Computed values

| crystal | space group | system | experiment | theory | remark | result |
|---|---|---|---|---|---|---|
| RbSm(CO3)2 | No. 15 | - | - | r2SCAN meta-GGA | - | average Bader charge of Rb 0.89 e; average Bader charge of Sm 2.34 e; average Bader charge of C 2.36 e; average Bader charge of O -1.33 e |
| BaSn5 | P6/mmm | - | - | r2SCAN meta-GGA | - | B0 39 GPa |
| Ce2Ir2Pb | P4/mbm | - | - | r2SCAN meta-GGA | - | V/N 22.2 A^3/atom |
| interface between Pb and BAs (001) | - | - | - | r²SCAN with HSE06 band edges | this method failed a lab check: a barrier's change between two contacts on one III–V crystal; this method failed a lab check: a barrier's change between two nitrides or other such compounds on Si or Ge | electron barrier height 1.42 eV; hole barrier height 0.336 eV |
| YMn4Ga8 | I4/mmm | - | - | r2SCAN meta-GGA | metallic, and in good metals electrons carry most of the heat | Pugh's ductility index (B/G) 1.72; longitudinal acoustic velocity 4.46 km/s; S-wave velocity VS 2.55 km/s; Debye-averaged speed of sound 2.83 km/s; Debye temperature (ΘD) 335 K; minimal lattice thermal conductivity (k_min) 0.84 W/(m K) |
| CuInSe2 (110) [I-42d]/AlAs (110) [F-43m] heterointerface | - | - | - | HSE06 hybrid DFT | - | valence band offset of CuInSe2 with respect to AlAs 0.18 eV |
| europium iron arsenide | No. 139 | - | bulk modulus = 39.3 GPa (tetragonal, powder, 300 K, high-pressure XRD) | r2SCAN meta-GGA | - | B0 62 GPa |
| a-HfO2 | - | point defect Zn_{i} | - | HSE06 hybrid DFT | this method failed its lab check; a learned potential made the glass | standard deviation over sites of the +2/+1 transition level above the valence band edge 0.24 eV; standard deviation over sites of the +1/0 transition level above the valence band edge 0.14 eV; standard deviation over sites of the +2/0 transition level above the valence band edge 0.18 eV |
| Mg8Ir2Ga | No. 12 | - | - | r2SCAN meta-GGA | - | V/N 18.2 A^3/atom |
| Ca4Pd2Ag3 | P-3m1 | - | - | r2SCAN meta-GGA | - | calcium 3d density of states at the Fermi energy per eV per calcium atom 0.37; palladium 4d density of states at the Fermi energy per eV per palladium atom 0.094; silver 4d density of states at the Fermi energy per eV per silver atom 0.027 |
| Tl2Mn(H2P2O7)2·2H2O | No. 2 | - | - | r²SCAN+U | - | ΔHf -1.83 eV atom⁻¹ |
| BaCaZnS3 | No. 63 | - | - | r2SCAN meta-GGA | - | m*_DOS (electrons) 0.54 m0; CB effective density of states at room temperature 9.9e+18 cm^-3; energy distance from the lowest conduction band to the next 0.35 eV; hole eff. mass 1.2 m0; mdh* 1.9 m0; VB effective density of states at room temperature 6.3e+19 cm^-3 |
| antarcticite (CaCl2·6H2O) | - | - | refractive index = 1.5504 (single crystal, at 589 nm, in the basal plane) | HSE06 hybrid DFT | - | optical permittivity ε_opt 2.38; refractive index 1.54; birefringence 0.053; normal-incidence reflectivity from ε∞ 0.045; optical polarizability 15.2 Å³ per formula unit |
| triclinic silver dimolybdate | - | (100) biaxial strain, ε = +2% | - | HSE06 hybrid DFT | - | conduction-band effective mass 1.93 m0 |
| MoZn2 | No. 227 | - | - | r2SCAN meta-GGA | - | main component Vzz of the EFG tensor at Mo 0.00 ×10²¹ V/m²; main component Vzz of the EFG tensor at Zn 0.39 ×10²¹ V/m²; zinc electric field gradient (EFG) asymmetry parameter 0.00; magnitude of CQ(Zn) 1.16 MHz; max. NQR freq. (Zn) 0.347 MHz |
| Zr4O5N2 | No. 8 | - | - | r²SCAN+rVV10 | - | ΔHf -2.94 eV atom⁻¹ |
| chalcopyrite silver aluminium telluride | - | - | band gap = 2.35 eV | r2SCAN meta-GGA | - | theoretical min. direct gap 1.686 eV |
| YSc5Sb6 | No. 12 | - | - | r²SCAN+rVV10 | - | optical dielectric constant (real part, 633 nm) 7.9; ε″(633 nm) 15 |
| SrCuSbOSe2 | No. 11 | point defect V_{O} | - | HSE06 hybrid DFT | further charges may be stable | transition level ε(2+/0) measured from the VBM 0.36 eV; transition level ε(2+/0) measured down from the CBM 1.51 eV |
| ThCrB4 | Pbam | - | - | r2SCAN meta-GGA | - | average interband ε₂ between 800 and 2500 nm 24 |
| K3Cr2P3S12 | No. 14 | - | - | r²SCAN+rVV10 | - | electron occupation of the 3p subshell per potassium atom 6.0; mean energy of the filled potassium 3p states measured from the valence band edge -12.97 eV; electron occupation of the 3d subshell per chromium atom 4.7; mean energy of the filled chromium 3d states measured from the valence band edge -1.86 eV; electron occupation of the 3p subshell per phosphorus atom 2.8; electron occupation of the 3p subshell per sulfur atom 4.6 |
| Mn5OsIrGa | Pmm2 | - | - | r2SCAN meta-GGA | - | mass per unit volume 10.88 g/cc; formation energy ΔEcp relative to the most competing phases 2 meV/atom; cohesive energy per atom 4.55 eV atom⁻¹; density of states at the Fermi energy 0.40 per eV per atom |
| Mg4In3Sn | No. 51 | - | - | r2SCAN meta-GGA | - | density of states at the Fermi energy including spin-orbit interaction 0.40 per eV per atom |
| Cu2FeSiSe4 | No. 121 | at T = 300 K | - | r2SCAN meta-GGA | - | third-order force as a percentage of the second-order force for classical thermal displacements 21; % of heat-carrying phonon scattering from 4ph processes 14; percent of lattice heat conduction due to interband phonon tunneling 2 |
| SrPt5 | P6/mmm | (11-20) surface | - | r²SCAN+rVV10 | - | surface energy 1.96 J/m^2 |
| Rb2K2AgAuP2 | Pm | 2 + 2 superlattice | - | PET-OMat-S (machine-learned potential) | - | B0 19 GPa |
| Mn3Ni2Pt3 | No. 71 | - | - | r²SCAN with spin–orbit coupling | - | orbital moment μL of Ni for spins parallel to the c axis 0.018 μ_B |
| ZnVO3 | No. 63 | (110) slab, top layer Zn, then 3 O | - | r²SCAN+U | - | site-projected magnetic moment of the outermost V atoms 0.76 μ_B |
| GaAlSb2 | No. 160 | - | - | HSE06 with spin–orbit coupling | - | relaxation-time-normalized electrical conductivity of the undoped crystal parallel to the a axis at 600 K 0.0012 ×10¹⁸ per Ω m s; relaxation-time-normalized electrical conductivity of the undoped crystal parallel to the a axis at 900 K 0.032 ×10¹⁸ per Ω m s; relaxation-time-normalized electrical conductivity of the undoped crystal parallel to the c axis at 600 K 0.00069 ×10¹⁸ per Ω m s; relaxation-time-normalized electrical conductivity of the undoped crystal parallel to the c axis at 900 K 0.020 ×10¹⁸ per Ω m s |
| K2Se3 (100) [Cmc21] on a Si (110) [Fd-3m] substrate, lattice match 3 | - | - | - | r²SCAN+rVV10 | - | work of separation 1.28 J/m^2; shortest film–substrate distance 2.33 Å; interface dipole (ID) 0.379 eV |
| GdV0.875Ga0.125O3 | No. 62 | random solid solution | - | r²SCAN+U | - | site-averaged size of the atomic-sphere spin moment on gadolinium 6.84 μ_B; site-averaged size of the atomic-sphere spin moment on vanadium 1.51 μ_B |
| CrPSe4 | C2/m | at 300 K | - | r²SCAN+rVV10 | - | intragranular κ_lat along the a axis (grain size 100 nm) 4.5 W/(m K); single-grain lattice thermal conductivity κl (b axis, 100 nm grain) 2.9 W/(m K); κL along c in a single 100 nm grain 0.62 W/(m K) |